First-principles data

compound & space group & system & theory & remark & result & measured \\
\hline
Cu2O & Pn-3m & -0.5% biaxial strain in the (001) plane & rev-vdW-DF2 & - & harmonic mean of the directional hole effective masses 0.413 m0; energy relative to the unstrained structure 0.104 meV atom⁻¹; mean in-plane normal stress in the tension-positive convention -0.240 GPa & unstrained Cu2O (Pn-3m): hole mass 0.58 m_e (cyclotron resonance) \\
AlB2-type NbB$_{2}$ & - & - & r2SCAN & - & density 6.86 g/cm³; N(E$_{F}$) 0.33 per eV per atom & density 6.97 g/cm³ (hexagonal) \\
wurtzite MgS & - & - & PBEsol & - & Hill shear modulus 17.75 GPa; VRH Young's modulus 48.34 GPa; C$_{11}$ 85.12 GPa; C$_{12}$ 50.54 GPa; C$_{13}$ 44.26 GPa & - \\
Ba$_{7}$Ru$_{4}$O$_{15}$Br$_{2}$ & R-3m & - & r2SCAN & - & volume per atom 18 Å³/atom & volume 18.31 Å³/atom (diffraction) \\
Hf$_{3}$WAl$_{2}$C$_{2}$ & P3m1 & - & PBEsol & - & lowest optical phonon frequency at Γ (imaginary shown as negative) 57.31 cm⁻¹ & - \\
α-Cr & - & at 4 GPa & PBEsol & - & lattice parameter a 2.799 angstrom; density 7.872 g/cm³; mean NN distance 2.424 angstrom; min. Cr–1NN distance 2.424 angstrom; maximum first-shell Cr–neighbour separation r$_{max}$ 2.424 angstrom; volume change -1.365 % & Cr (Im-3m) at ambient pressure: a = 2.88 Å; Cr (bcc, Im-3m) at ambient pressure: density 7140 kg/m³, or 7.14 g/cm³ \\
CuAu$_{7}$ & C2/m & - & r2SCAN & - & volume per atom 17 Å³/atom & - \\
SrTl$_{5}$ & Cmmm & wavelength: 532, thickness: 10 & PBEsol, for the best-conducting or the mean polarisation & - & energy of the lowest-lying plasmon mode for the most conducting or the mean polarization 9.96 eV & - \\
IrSn2 & Fm-3m & - & PBEsol & - & density 11.15 g/cm³; mean NN distance 2.749 angstrom; lattice parameter a 6.349 angstrom; average distance from the Ir site to its 8 nearest neighbors 2.749 angstrom & a = 6.34 Å (cF12) \\
zinc-blende SiGe & - & at 1.5 GPa & PET-OMat-S (machine-learned potential) & - & lattice thermal conductivity (κ$_{xx}$ + κ$_{yy}$ + κ$_{zz}$)/3 at room temperature 117.9 W m⁻¹ K⁻¹; isotopically pure lattice thermal conductivity κ$_{pure}$ at room temperature, averaged over x, y and z 162.1 W m⁻¹ K⁻¹ & - \\
PbRu(CN)4 & P21 & - & r2SCAN+rVV10 & - & min ω$_{opt}$(Γ) 18 cm⁻¹; maximum zone-center phonon frequency with LO-TO splitting 2249 cm⁻¹ & - \\
YInN$_{2}$ & P-4m2 & - & PBEsol & - & harmonic mean of the directional hole effective masses 0.992 m0 & - \\
LuNi$_{2}$Sn & Fm-3m & on the lattice of LiNi2Sn & vdW-DF-cx & - & total magnetic moment per atom 0.0 Bohr magnetons per atom & - \\
ZrTe & P-6m2 & +1.2% uniaxial strain along [0001] & r2SCAN+SOC & doubtful & N(E) within ~0.2 eV of E$_{F}$ 0.137 states/eV per atom & - \\
K$_{3}$FeO$_{4}$ & P2$_{1}$/m & - & r2SCAN & - & density 2.78 g/cm³; cohesive energy (E$_{coh}$) 3.93 eV per atom & - \\
Ti$_{2}$BeAl$_{4}$Si & P4/mmm & - & r2SCAN & - & density 3.43 g/cm³; energy above the convex hull of competing phases 115 meV atom⁻¹; cohesive energy (E$_{coh}$) 4.35 eV per atom; N(E$_{F}$) 0.39 per eV per atom & - \\
HfO$_{2}$ & I4/mmm & - & PBE & - & density 11.88 g/cm³; energy above the convex hull of competing phases 979 meV atom⁻¹; cohesive energy (E$_{coh}$) 6.71 eV per atom; N(E$_{F}$) 0.27 per eV per atom & HfO2 (phase not stated): density 10.108 g/cm³ (X-ray diffraction), cohesive energy 7.815 eV per atom (heats of formation) \\
InAlPAs & P3m1 & +1.2% biaxial strain in the (0001) plane & PBEsol & - & lattice strain perpendicular to the (0001) planes -0.605 % & - \\
Hf$_{2}$ZrC$_{3}$ & I4/mmm & - & PBEsol & - & N(E) within ~0.2 eV of E$_{F}$ 0.134 states/eV per atom; Hill shear modulus 184.2 GPa; VRH Young's modulus 443.1 GPa; C$_{11}$ 486.8 GPa; C$_{12}$ 151.0 GPa; C$_{13}$ 107.1 GPa & - \\
BiMgO$_{2}$Cl & Cmcm & - & r2SCAN & - & ΔE$_{f}$ -1.9 eV per atom & - \\
SnPtSe4 & P2/m & sheet, 2 layers & LDA & - & cleavage energy E$_{cl}$ 0.3 J/m^2 & - \\
La6Mn4P4O7 & P-4m2 & - & HSE06 & - & theoretical smallest valence-to-conduction band separation at the same k-point 1.75 eV; density 5.49 g/cm³ & - \\
KNa$_{2}$BAs$_{2}$ & I4/mmm & - & r2SCAN+rVV10 & - & theoretical VBM–CBM gap 1.9 eV & - \\
ZnIn2Se4 & I-4 & - & r2SCAN & - & density 5.27 g/cm³; energy above the convex hull of competing phases -20 meV atom⁻¹; cohesive energy (E$_{coh}$) 3.10 eV per atom & density 5.44 g/cm³ (defect chalcopyrite) \\